DFT results

Experiment gives O2Si (P3121) a volume of 12.58 Å³/atom (diffraction). With HSE06+D3(BJ), we obtain for O2Si (P-3m1, No. 164) a V/N of 9 Å³ per atom. Calculations on BCoW (Pnma, No. 62) with HSE06+SOC yield an intrinsic conductivity per unit relaxation time (σ/τ) at T = 300 K of 94 ×10¹⁸ per Ω m s, an intrinsic conductivity per unit relaxation time (σ/τ) at T = 600 K of 96 ×10¹⁸ per Ω m s and an intrinsic conductivity per unit relaxation time (σ/τ) at T = 900 K of 100 ×10¹⁸ per Ω m s.